Calculated properties

* B2 C1 Ni2 Th1 (I4/mmm, no. 139): DFT-r2SCAN intraband plasma frequency 5.09 eV, Fermi-surface rms average of v<sub>F</sub> 4.60 ×10⁵ m/s, ρ<sub>0λ</sub> product 9.07 ×10⁻¹⁶ Ω m², smallest principal plasma frequency 4.45 eV, Drude plasma energy (maximum over directions) 5.38 eV, best-axis ρλ 8.09 ×10⁻¹⁶ Ω m²
* C6 Fe1 Fr2 N6 Zn1 (Fm-3m, no. 225): DFT-r2SCAN m<sub>e</sub>* 4.30 mₑ
* Nb2 O8 Ti1 Zn1 (P2, no. 3), neutral V<sub>Nb</sub> center (4-fold site), 24-atom supercell, referenced to the pure elements: MACE-MPA-0 (machine-learned potential) formation enthalpy 15.05 eV
* BaZrGe2O7 (C2), electrons: HSE06 + spin-orbit coupling thermopower at 600 K for a doping level of 1e+18 cm⁻³ -492 μV K⁻¹, thermopower at 600 K for a doping level of 1e+19 cm⁻³ -297 μV K⁻¹, thermopower at 600 K for a doping level of 1e+20 cm⁻³ -124 μV K⁻¹, thermopower at 600 K for a doping level of 1e+21 cm⁻³ -50 μV K⁻¹
* LaAg3(CN)6·3H2O (P63/mcm): r2SCAN+rVV10 shifted to the HSE06 gap RI at 589 nm (polarization ⊥ c) 1.90, RI at 589 nm (along c) 1.98; vs experiment: refractive index 1.66 (at 589 nm, least principal value), refractive index 1.699 (at 589 nm, greatest principal value)
* bixbyite In2O3 (Ia-3), Ga on In's site next to Ge on In's site: DFT-HSE06 spin magnetic moment in the +1 charge state 0 Bohr magnetons
* C1 Co1 N2 (P6<sub>3</sub>/mmc, no. 194): DFT-r2SCAN highest phonon frequency ω<sub>max</sub> 2180 cm⁻¹, ⟨ω<sub>ph</sub>⟩ 552 cm⁻¹, Debye characteristic temperature from the first moment of the phonon spectrum 1059 K, largest phonon DOS gap 686 cm⁻¹, vibrational energy at 0 K 102.6 meV per atom, mass-specific isochoric heat capacity at 298 K 0.676 J/(g K)
* Ga1 Pt4 Sc2 Si3 (P-4m2, no. 115): DFT-r2SCAN Sc 3d projected DOS at the Fermi level (states/eV per Sc atom) 0.88, Pt 5d projected DOS at the Fermi level (states/eV per Pt atom) 0.32, Ga 4s projected DOS at the Fermi level (states/eV per Ga atom) 0.039, Ga 4p projected DOS at the Fermi level (states/eV per Ga atom) 0.30, Si 3p projected DOS at the Fermi level (states/eV per Si atom) 0.36
* Si3 Ti5 (I4/mcm, no. 140): DFT-r2SCAN rigidity modulus 92.2 GPa, elastic modulus 227 GPa, Poisson's ratio (μ) 0.23, crystallographic density D<sub>x</sub> 4.37 g/cm3, hydrostatic bulk modulus 139 GPa, universal elastic anisotropy index 0.31; vs experiment: Si3 Ti5 (P63/mcm): shear modulus 96 GPa (single crystal, Hill average of elastic constants measured by resonance), Young's modulus 235 GPa (polycrystal, nanoindentation at 50 mN), density 4.32 g/cm³ (pycnometry), bulk modulus 140 GPa (single crystal, Hill average of elastic constants measured by resonance); Si3 Ti5 (hexagonal D88 (Mn5Si3 type), P63/mcm): Poisson's ratio 0.22 (single crystal, derived from measured single-crystal elastic constants)
* Ba1 Nb8 O14 (Pbam, no. 55), Ba and Nb on each other's sites, charge: 0: DFT-r2SCAN (remark: ends as another defect, in which an exchanged atom lies far from the site that it was given) energy required to interchange two atoms on nearby lattice sites 6.28 eV
* F2 O6 S2 Zn1 (P-3, no. 147): r2SCAN+rVV10 rigidity modulus 18.7 GPa, elastic modulus 44.7 GPa, Poisson's ratio (μ) 0.20, crystallographic density D<sub>x</sub> 3.10 g/cm3, hydrostatic bulk modulus 23.7 GPa, universal elastic anisotropy index 1.0
* T2-MgAl2C2 (P-3m1): AFQMC on cohesion (against r2SCAN) AFQMC correction to the cohesive energy -0.05 eV per atom
* AuGa2Cl8 (C2/m): r2SCAN+rVV10 electron effective mass along an axis tilted 13 degrees from [101] 28 mₑ
* TlGeS2 (Pnma): r2SCAN+rVV10 volume 25.4 Å³/atom; vs experiment: volume 25.56 Å³/atom (diffraction)
* Mg6Rh2Cu (P42/mnm): DFT-r2SCAN rigidity modulus 26.9 GPa, elastic modulus 72.2 GPa, Poisson's ratio (μ) 0.34, crystallographic density D<sub>x</sub> 4.57 g/cm3, hydrostatic bulk modulus 77.4 GPa, universal elastic anisotropy index 4.5
* Ca2Mg2As2O (I4/mmm), at 600 K: DFT-r2SCAN lattice thermal conductivity (k<sub>L</sub>) 3.6 W/(m K), lattice contribution to thermal conductivity in the isotopically pure limit 3.6 W/(m K), κ<sub>L</sub> at 100 nm grain size 3.1 W/(m K), phononic thermal diffusivity 1.7 mm²/s, heat capacity at constant volume (C<sub>v</sub>) 2.12 MJ/(m³ K), heat-capacity-weighted anharmonic phonon linewidth as a percentage of frequency 3.5